Calculations on Ni$_7$Ge$_4$ [Imm2, No. 44] with r2SCAN yield a states at the Fermi level of 0.52 per eV per atom.
With r2SCAN, we obtain for the (001) surface of Ti$_{12}$Rh$_8$Au$_5$ [I4/mmm, No. 139] a surface energy of 0.9 J/m2.
With HSE06, we obtain for anatase-type ZrO$_2$ (temperature: 300, grain: 20) a lattice thermal conductivity in its best direction at 300 K by the Boltzmann equation in HSE06 of 19.02 W/(m K), a mean lattice thermal conductivity with one isotope of each element at 300 K by the Boltzmann equation in HSE06 of 16.01 W/(m K), a share of the heat-carrying phonons' scattering that is by four-phonon collisions at 300 K by the Boltzmann equation in HSE06 of 10.0 %, a free path beyond which half of the heat is carried at 300 K by the Boltzmann equation in HSE06 of 30.5 nm, a lattice thermal conductivity along a at 300 K by the Boltzmann equation in HSE06 of 19.02 W/(m K) and a lattice thermal conductivity along b at 300 K by the Boltzmann equation in HSE06 of 19.02 W/(m K). When ZrO2 (phase not stated) is measured, the thermal conductivity is 2.1 W/(m K) (ceramic, 298 K).
With r²SCAN with HSE06 band edges, we obtain for the point defect $\mathrm{Sr_{i}}$ in PbFCl-type SrClF (remark: further charges may be stable) a unpaired electrons (charge +2) of 0.00, a unpaired electrons (charge +1) of 1 and a unpaired electrons (charge 0) of 2.
With r2SCAN, we obtain for TiTa$_2$Be$_9$ [R$\bar{3}$m, No. 166] a mean Bader charge (Ti) of 1.26 e, a mean Bader charge (Ta) of 0.03 e and a mean Bader charge (Be) of -0.15 e.
With r2SCAN, we obtain for defect chalcopyrite CdGa$_2$S$_4$ [I$\bar{4}$, No. 82] a Fröhlich coupling α of the electrons of 0.70, a binding of the electrons' large polaron of 25.3 meV, a mass of the electrons' large polaron of 0.267 mₑ, a Fröhlich coupling α of the holes of 1.81 and a binding of the holes' large polaron of 66.2 meV.
Calculations on Nb$_2$GaB [P6$_3$/mmc, No. 194] with r2SCAN yield an electrons per atom (filled shells, B 2p) of 2.4 and a band centre from the Fermi level (filled shells, B 2p) of -2.88 eV.
With r2SCAN, we obtain for Sn$_3$PbGe$_2$Si$_2$ [C2, No. 5] a volume of 28 Å³/atom.
Calculations on Ba$_2$CuF$_6$ [Cmce, No. 64] with r2SCAN yield a bulk modulus of 58 GPa.
With r²SCAN+rVV10, we obtain for La2PtAs [Cmcm] (remark: metallic, and in good metals electrons carry most of the heat) a bulk over shear modulus of 2.79, a longitudinal sound speed of 3.72 km/s, a transverse sound speed of 1.83 km/s, a mean sound speed of 2.06 km/s, a Debye temperature of 203 K and a minimum lattice thermal conductivity of 0.45 W/(m K).
Calculations on BiCd$_2$O$_2$(AsO$_4$) [Cmc2$_1$, No. 36] with r2SCAN yield a highest polar longitudinal frequency of 830 cm-1.
With r²SCAN+rVV10, we obtain for Hf$_{0.7}$Lu$_{0.3}$O$_{0.74}$N$_{0.74}$ glass (remark: a learned potential made the glass) a harmonic heat capacity (500 K) of 0.279 J/(g K) and a harmonic heat capacity (600 K) of 0.287 J/(g K).
Calculations on NdPt$_2$B [P6$_2$22, No. 180] with r2SCAN yield a mean Bader basin volume (Nd) of 17.6 Å³, a mean Bader basin volume (Pt) of 21.9 Å³ and a mean Bader basin volume (B) of 7.3 Å³.
Calculations on C6H4IN3 [Cmce] with r²SCAN+rVV10 yield a calculated least direct gap with spin-orbit coupling of 2.64 eV.
Calculations on Sr$_2$Mg$_4$Pt$_3$ [P$\bar{6}$2m, No. 189] with r2SCAN yield a states at the Fermi level per eV per atom of its element (Sr 4d) of 0.36 and a states at the Fermi level per eV per atom of its element (Pt 5d) of 0.11.
Calculations on Sr$_4$In$_3$Si [Pmm2, No. 25] with r2SCAN yield a plasma frequency of 1.53 eV, a rms Fermi velocity of 3.35 ×10⁵ m/s, a resistivity times mean free path of 79.8 ×10⁻¹⁶ Ω m², a lowest plasma frequency of 0.50 eV, a highest plasma frequency of 1.93 eV and a resistivity times mean free path along best axis of 50.9 ×10⁻¹⁶ Ω m².
With r2SCAN, we obtain for InGa$_2$N$_3$ [Cmc2$_1$, No. 36] (at a temperature of 300 K) a lattice thermal conductivity (a) of 63 W/(m K), a lattice thermal conductivity (b) of 67 W/(m K) and a lattice thermal conductivity (c) of 69 W/(m K).
With r²SCAN+U+rVV10, we obtain for Li₆TiI₈ [R3̄m] a calculated least direct gap of 2.28 eV and a calculated band gap with spin-orbit coupling of 2.24 eV.
With r2SCAN, we obtain for Hf$_2$CrCo$_{20}$B$_6$ [Fm$\bar{3}$m, No. 225] a volume of 10 Å³/atom.
Calculations on a TaN(11$\bar{2}$0) [P$\bar{6}$m2]/SiO$_2$(101) [I$\bar{4}$2d] junction with r²SCAN+rVV10 yield a shortest distance across of 1.73 Å.
Calculations on In$_6$GaAs$_3$Sb$_4$ [Cm, No. 8] (at 1 GPa) with r2SCAN yield a lowest optical phonon at the zone centre (negative if imaginary) of 34.51 cm⁻¹.
With MACE-MPA-0 (machine-learned potential), we obtain for Ni$_5$Cu$_4$In$_2$Sb [P3m1, No. 156] an elastic constant C11 of 196.6 GPa, an elastic constant C12 of 111.5 GPa, an elastic constant C13 of 80.77 GPa, an elastic constant C33 of 220.4 GPa and an elastic constant C44 of 11.84 GPa.
Calculations on Cr$_{23}$C$_6$ [Fm$\bar{3}$m, No. 225] with HSEsol yield a formation energy of 0.2 eV/atom. Experimentally, it has a formation enthalpy of -87.2 kcal/mol (298 K).
With r2SCAN, we obtain for Sr$_3$Cu$_2$Ag$_4$ [C2/m, No. 12] a resistivity times mean free path along worst axis of 25.6 ×10⁻¹⁶ Ω m².
With r²SCAN+U, we obtain for MnScThO$_5$ [P$\bar{1}$, No. 2] a density of 6.91 g/cm³ and an energy above competing phases of 85 meV/atom.
With r2SCAN, we obtain for zinc-blende GaAs [F-43m] a mean longitudinal polar phonon of 36 meV.
With r2SCAN, we obtain for Sr$_2$Cu$_2$ZnO$_2$S$_2$ [I4/mmm, No. 139] a nearest neighbours (Zn–O) of 2.00 Å, a nearest neighbours (Cu–S) of 2.41 Å and a nearest neighbours (Sr–O) of 2.58 Å.
Calculations on ordered LaAl$_{0.75}$Ga$_{0.25}$O$_3$ [P$\bar{1}$, No. 2] with SevenNet-0 (machine-learned potential) yield a lowest optical phonon at the zone centre (negative if imaginary) of 21.42 cm⁻¹.
With r²SCAN+rVV10, we obtain for SnO$_2$-ZnO-HfO$_2$ glass (molar ratio 66:27:7) (remark: a learned potential made the glass) a density of 6.63 g/cm³.
With r2SCAN, we obtain for CoZnSb [F$\bar{4}$3m, No. 216] a volume of 17 Å³/atom.
With TPSS, we obtain for kotulskite (PdTe) [P63/mmc] (+0.5% biaxial strain in the (0001) plane) a volume of 22 Å³/atom. Experimentally, unstrained PdTe (P63/mmc) has a volume of 21.17 Å³/atom (diffraction).
Calculations on SnPt3S8 [C2/m] with rev-vdW-DF2 yield a volume of 20 Å³/atom.